Calculated properties

CeCsPo₂ (space group R-3m)
functional: r²SCAN+rVV10
max. atomic-sphere spin moment m_s: 1.06 Bohr magnetons

IrPd₅V₂ (space group Amm2)
functional: r2SCAN meta-GGA
max. atomic-sphere spin moment m_s: 1.39 Bohr magnetons

CrFePd₄ (space group P4/mmm)
functional: r2SCAN meta-GGA
max. atomic-sphere spin moment m_s: 3.35 Bohr magnetons

CoLaZn₂ (space group Cmcm)
functional: r2SCAN meta-GGA
max. atomic-sphere spin moment m_s: 1.09 Bohr magnetons

C₂SSnV₄ (space group P-6m2)
functional: r2SCAN meta-GGA
max. atomic-sphere spin moment m_s: 0.65 Bohr magnetons

InO₆Ru₂ (space group P-3m1)
functional: r2SCAN meta-GGA
max. atomic-sphere spin moment m_s: 0.64 Bohr magnetons
E(best non-AM order) − E(best AM order): -22 meV per magnetic atom

potassium iron(III) sulfate (KFe(SO₄)₂) (space group C2/m)
functional: r²SCAN+U
max. atomic-sphere spin moment m_s: 4.04 Bohr magnetons

Al₃Co₂Rh (space group P4/mmm)
functional: r2SCAN meta-GGA
max. atomic-sphere spin moment m_s: 0.63 Bohr magnetons

Cr₄Se₈Si (space group F-43m)
functional: r2SCAN meta-GGA
max. atomic-sphere spin moment m_s: 2.90 Bohr magnetons
E(best non-AM order) − E(best AM order): -53 meV per magnetic atom

AlGa₃Ti₅ (space group P6₃/mcm)
functional: r2SCAN meta-GGA
max. atomic-sphere spin moment m_s: 0.52 Bohr magnetons

Cs₂FeO₅Rb₄Zn (space group Cm)
functional: r²SCAN+U
max. atomic-sphere spin moment m_s: 3.23 Bohr magnetons

β-quartz-type iron phosphate
functional: r²SCAN+U
max. atomic-sphere spin moment m_s: 3.85 Bohr magnetons
experimental value: FePO4 (Pnma): ordered moment 4.15 μB (for Fe, at 2 K, by neutron diffraction, on a powder)

BiMnO₄ (space group P2/c)
functional: r²SCAN+U
max. atomic-sphere spin moment m_s: 2.60 Bohr magnetons

FePd3Al4 (space group P4/mmm)
functional: r2SCAN meta-GGA
max. atomic-sphere spin moment m_s: 1.50 Bohr magnetons

Ba2ScWO6 (space group C2/m)
functional: r²SCAN+U
max. atomic-sphere spin moment m_s: 0.42 Bohr magnetons

Co₂GaNi (space group Cmcm)
functional: r2SCAN meta-GGA
max. atomic-sphere spin moment m_s: 1.84 Bohr magnetons
E(best non-AM order) − E(best AM order): -357 meV per magnetic atom